Simulation summary

CdSnAsP (I2_12_12_1), missing P atom (VP), in the growth that favours it most by r2SCAN+rVV10 with HSE06 band edges → midgap formation energy 1.51 eV
Cu5Si2S7 (Cc) by r2SCAN meta-GGA → Cu 3d PDOS at E_F (states/eV/Cu atom) 0.73, Si 3p PDOS at E_F (states/eV/Si atom) 0.061, S 3p PDOS at E_F (states/eV/S atom) 0.48
hexagonal MoS2(0001)/rhombohedral ZnPdF6(01-12) interface by r2SCAN+rVV10 with HSE06 band edges → VBO (MoS2 relative to ZnPdF6) 3.28 eV, CBO (MoS2 relative to ZnPdF6) 0.827 eV
BaSrPBr (R3m) by vdW-DF2 → lowest Γ-point phonon frequency excluding acoustic modes (imaginary reported as negative) 57.29 cm-1
Ta5GaSi2 (I4/mcm) by r2SCAN meta-GGA → elastic modulus c11 430 GPa, elastic modulus c12 107 GPa, elastic modulus c13 133 GPa, elastic modulus c33 379 GPa, elastic modulus c44 145 GPa, elastic modulus c66 141 GPa
Ag6SnTe4 (Fmm2) by r2SCAN+rVV10 → elastic shear modulus 13.0 GPa, E 36.1 GPa, lateral contraction ratio ν 0.38, crystallographic density D_x 7.69 g/cm3, inverse volume compressibility 50.6 GPa, Ranganathan–Ostoja-Starzewski anisotropy index 0.22
Y2Pt5Zn5 (Pmmm) by r2SCAN meta-GGA → E_f -0.8 eV/atom
ilmenite cadmium titanium oxide (R-3), conduction electrons by HSE06+SOC → Seebeck coefficient at 900 K and a carrier concentration of 1e+18 cm⁻³ -802 μV K⁻¹, Seebeck coefficient at 900 K and a carrier concentration of 1e+19 cm⁻³ -604 μV K⁻¹, Seebeck coefficient at 900 K and a carrier concentration of 1e+20 cm⁻³ -405 μV K⁻¹, Seebeck coefficient at 900 K and a carrier concentration of 1e+21 cm⁻³ -205 μV K⁻¹
tetragonal NbP(001) on tetragonal Pd4S(001) by r2SCAN+rVV10 → minimum distance across the interface d_min 2.48 angstrom
L21 CeAu2In (2 1 1) surface by DFT (PBEsol) → γ_surf 1.1 J/m²
YPdPtIn (P6_3mc) by r2SCAN meta-GGA → shortest Pt–In bond length 2.74 angstrom, shortest Pd–In bond length 2.75 angstrom, shortest Y–Pt bond length 3.00 angstrom
monoclinic BiS2(10-1)/β-Ba2TiO4(001) interface by r2SCAN+rVV10 with HSE06 band edges → VBO (BiS2 relative to Ba2TiO4) 1.89 eV, CBO (BiS2 relative to Ba2TiO4) -2.45 eV
Cr2CoB2 (Immm) by r2SCAN meta-GGA → mean atomic volume 9 A^3/atom
GaAl(PO4)2 (C2) by r2SCAN meta-GGA → elastic shear modulus 27.4 GPa, E 51.6 GPa, lateral contraction ratio ν -0.06, crystallographic density D_x 2.78 g/cm3, inverse volume compressibility 15.3 GPa, Ranganathan–Ostoja-Starzewski anisotropy index 1.2 [observed: Al0.5Ga0.5PO4 (alloy, C2221): bulk modulus 19 GPa (synchrotron X-ray diffraction in a diamond anvil cell)]
Ba2Sr2In2N (I4_1/amd) by r2SCAN meta-GGA → net magnetic moment μ 0.1 Bohr magnetons per atom
orthorhombic CuTa2O6 (Pmmm) by r2SCAN+U → E_f -2.7 eV/atom
Sr3LaFe2Ta2O12 (P1) by r2SCAN+U → elastic shear modulus 71.3 GPa, E 186 GPa, lateral contraction ratio ν 0.31, crystallographic density D_x 6.95 g/cm3, inverse volume compressibility 161 GPa, Ranganathan–Ostoja-Starzewski anisotropy index 0.16
Fe(BF4)F (C2/c) by r2SCAN+U → crystallographic density D_x 2.93 g/cm3
Cs2SeBr2F4 (I4/mmm) by r2SCAN+rVV10 → effective mass of electrons 0.33 m_e
CsSrSmBr6 (P-31c) by r2SCAN+rVV10 → mean atomic volume 42 A^3/atom
beta-tin(II) selenide by r2SCAN+rVV10 → crystallographic density D_x 6.21 g/cm3, decomposition energy (negative if stable) 20 meV per atom, energy of cohesion 3.54 eV/atom [observed: SnSe (Pnma): density 6.179 g/cm³, cohesive energy 619 kJ/mol (heats of formation)]
Ba4H7 (P6_3/mmc) by r2SCAN meta-GGA (remark: the magnetic order is undecided) → maximum local magnetic moment 0.04 μ_B, magnetisation μ_0M 0.06 T, unsigned degree of spin polarisation at E_F 35 %
TiZrSnS6 (Cm), +1.6% biaxial strain in the (001) plane, other dimensions held by TASK → calculated energy gap 1.1 eV
ordered In0.75Ga0.25N (Cm), N on the In site (NIn), site 2a at 0 0 0, in equilibrium with the phases into which the crystal would decompose by r2SCAN with HSE06 band edges (remark: further charges may be stable) → midgap formation energy 4.75 eV